Computed values

r2SCAN gives trigonal cesium platinum mercury hydride (Cs₂PtHgH₆) (space group P3̄m1, no. 164) an energy above hull of 74 meV/atom, a cohesive energy of 2.51 eV/atom, a density of 4.36 g/cm³ and a formation energy with spin-orbit coupling of -0.349 eV/atom.

r2SCAN+U predicts that monoclinic FeH₂O₁₀P₃ (space group P2₁/c, no. 14) has an energy above hull of 0.0 meV/atom and a density of 2.76 g/cm³.

r2SCAN+rVV10 predicts that cubic francium potassium thallium bromide (Fr₂KTlBr₆) (space group Fm3̄m, no. 225) has an energy above hull of 21 meV/atom, a density of 4.99 g/cm³ and a formation energy with spin-orbit coupling of -1.453 eV/atom.

Measurements on SrSiO3 (hexagonal SrSiO3) find a density of 3.65 g/cm³ (single crystal). r2SCAN predicts that cubic perovskite strontium metasilicate has an energy above hull of 278 meV/atom, a cohesive energy of 5.99 eV/atom and a density of 5.55 g/cm³.

r2SCAN+rVV10 predicts that C13H13BrO4S (space group P-1) has an energy above hull of 239 meV/atom, a cohesive energy of 4.82 eV/atom and a density of 1.75 g/cm³.

r2SCAN predicts that TiGe2O6 (space group C2/c) has an energy above hull of 51 meV/atom, a cohesive energy of 5.55 eV/atom and a density of 4.15 g/cm³.

r2SCAN gives CsK(BF4)2 (space group R-3m) an energy above hull of 1 meV/atom, a cohesive energy of 5.00 eV/atom and a density of 3.08 g/cm³.

r2SCAN+U+rVV10 gives FeSO3·3H2O (space group P21/c) (remark: Two compounds that might be among its lowest competing phases, Fe7S8 (from the Materials Project, space group C2/c, with 30 atoms in its primitive cell) and Fe7S8 (from the Materials Project, space group P3_121, with 45 atoms in its primitive cell), went uncalculated, so the energy above the hull may be too low) an energy above hull of 33 meV/atom.

r2SCAN predicts that Ag3PoF7 (space group Cm) has an energy above hull of 0.0 meV/atom, a cohesive energy of 3.26 eV/atom, a density of 6.50 g/cm³ and a formation energy with spin-orbit coupling of -1.640 eV/atom.

r2SCAN+rVV10 gives cubic francium rubidium indium iodide (Fr₂RbInI₆) (space group Fm3̄m, no. 225) an energy above hull of 55 meV/atom, a density of 4.74 g/cm³ and a formation energy with spin-orbit coupling of -1.250 eV/atom.

r2SCAN+rVV10 predicts that triclinic mercury vanadium oxide (HgVO₃) (space group P1̄, no. 2) has an energy above hull of 0.0 meV/atom, a cohesive energy of 4.76 eV/atom, a density of 7.09 g/cm³ and a formation energy with spin-orbit coupling of -1.910 eV/atom.

r2SCAN+rVV10 gives tetragonal cesium indium bromide (Cs₃InBr₆) (space group P4₂/m, no. 84) an energy above hull of 0.0 meV/atom, a cohesive energy of 3.09 eV/atom and a density of 4.52 g/cm³.

r2SCAN+rVV10 predicts that triclinic Br₅FHg₃ (space group P1̄, no. 2) has an energy above hull of 49 meV/atom, a cohesive energy of 1.85 eV/atom, a density of 6.37 g/cm³ and a formation energy with spin-orbit coupling of -0.673 eV/atom.

r2SCAN+rVV10 gives C15H18NOP (space group P21) an energy above hull of 197 meV/atom, a cohesive energy of 4.77 eV/atom and a density of 1.29 g/cm³.

r2SCAN+U+rVV10 gives monoclinic sodium tin vanadium bromide (NaSn₂VBr₈) (space group P2/m, no. 10) an energy above hull of 67 meV/atom, a density of 4.30 g/cm³ and a formation energy with spin-orbit coupling of -1.000 eV/atom.

r2SCAN predicts that tetragonal Ba₂In₂O₅ (barium indium oxide) (space group P4/mmm, no. 123) has an energy above hull of 44 meV/atom, a cohesive energy of 4.84 eV/atom and a density of 6.55 g/cm³.